Computed values

According to r2SCAN+D3, KSb4F13 in I4/m, #87 has a ρ of 4.61 g/cm^3 and a signed distance to the hull of all other phases (positive above) of 64 meV atom⁻¹. Experimentally, KSb4F13 (I-4) has a density of 4.32 g/cm³ (measured density). At the r2SCAN meta-GGA level, anti-Th3P4-type Sm4Bi3 (remark: 4f moments left out) shows a magnetic moment of 0.38 Bohr magnetons per atom. At the HSEsol level, Cs2PtSb2 in Cmcm, #63 shows a volume of 40.1 Å³/atom. According to DFT (PBEsol), TaNb2C3 in P-3m1, #164 has a lowest zone-center optical phonon frequency (negative if imaginary) of 124.7 cm⁻¹, an e-ph resistivity at 300 K (I ∥ ab) of 19.06 μΩ cm, a 300 K lattice-scattering resistivity along c of 19.23 μΩ cm, a dimensionless electron–phonon coupling λel-ph of 0.766 and a mean free path le of conduction electrons at 300 K of 4.237 nm. At the r2SCAN meta-GGA level, RbCu2Si in P-6m2, #187 shows a volume of 23.4 Å³/atom. According to optB88-vdW, AlBN2 in R3m (+1.6% biaxial strain in the (0001) plane, other dimensions held) has an E_strain of 7.395 meV atom⁻¹ and an average in-plane normal stress (+ tensile, − compressive) of 8.594 GPa. At the HSE06 hybrid DFT level, Li4SbS2I3 in P21, #4 shows a computed smallest valence-to-conduction band separation at the same k-point of 2.88 eV. At the r2SCAN+U level, LiFeP2O7 in C2, #5 (element: Li) shows an average Li binding energy of 5.77 eV atom⁻¹, an average voltage for complete lithium deintercalation of 5.77 V, a relative volume increase over the lattice with all lithium extracted of -0.2 % and a V_avg for complete Li removal of 5.77 V. According to DFT (PBE), marcasite-type RuP2 in Pnnm, #58 has a volume of 14.8 Å³/atom. In experiments on it, the volume is 14.42 Å³/atom (diffraction). According to r2SCAN meta-GGA, BaLa2ThO6 in P-3m1 (gap: HSE06, wavelength: 589, thickness: 500) has a computed Kane energy at the minimum direct band gap of 0.10 eV. According to r2SCAN+rVV10, Cs5S2Cl in P21/c, #14 has a ρ of 3.99 g/cm^3, a signed distance to the hull of all other phases (positive above) of 29 meV atom⁻¹ and an atomization energy per atom of 2.93 eV atom⁻¹. According to PET-OMAD-S (machine-learned potential), Ag2AlGaTe4 in I-4, #82 has a shear sound speed (polycrystalline) of 1.713 km s⁻¹ and a Debye temperature from elastic constants of 184.2 K.